Computed values

Compound & Symmetry & Case & experimental value & Functional & Volume [Å3/atom] \\
\hline
AgInTe₂ (silver indium telluride) & C2 & - & AgInTe2 (I-42d): volume = 33.02 Å³/atom (diffraction) & r2SCAN+D3(BJ)-ATM & 33.6 \\
VTiN₂ & C2/m & - & - & GGA-PBEsol & 8.9 \\
Ta₃S₄ & P6₃/m & - & - & r²SCAN & 19.2 \\
C15 Fe₂Y & Fd3̄m & - & - & revPBE & 16.6 \\
PuPdSrO₆ & P3̄1c & - & - & r²SCAN & 14.9 \\
PdTi & Pm-3m & at 16 GPa & PdTi (Pm-3m) at ambient pressure: volume = 16.08 Å³/atom (diffraction) & SevenNet-l3i5 (machine-learned potential) & 14.7 \\
rock salt cesium fluoride & Fm3̄m & - & volume = 27.11 Å³/atom (diffraction) & MACE-MPA-0 (a learned potential that was trained on PBE), at its own relaxed structure and not DFT's & 28.2 \\
BaSeO₄ (barium selenate) & I4₁/amd & - & BaSeO4 (Pnma): volume = 15.65 Å³/atom (diffraction) & mBEEF & 18.1 \\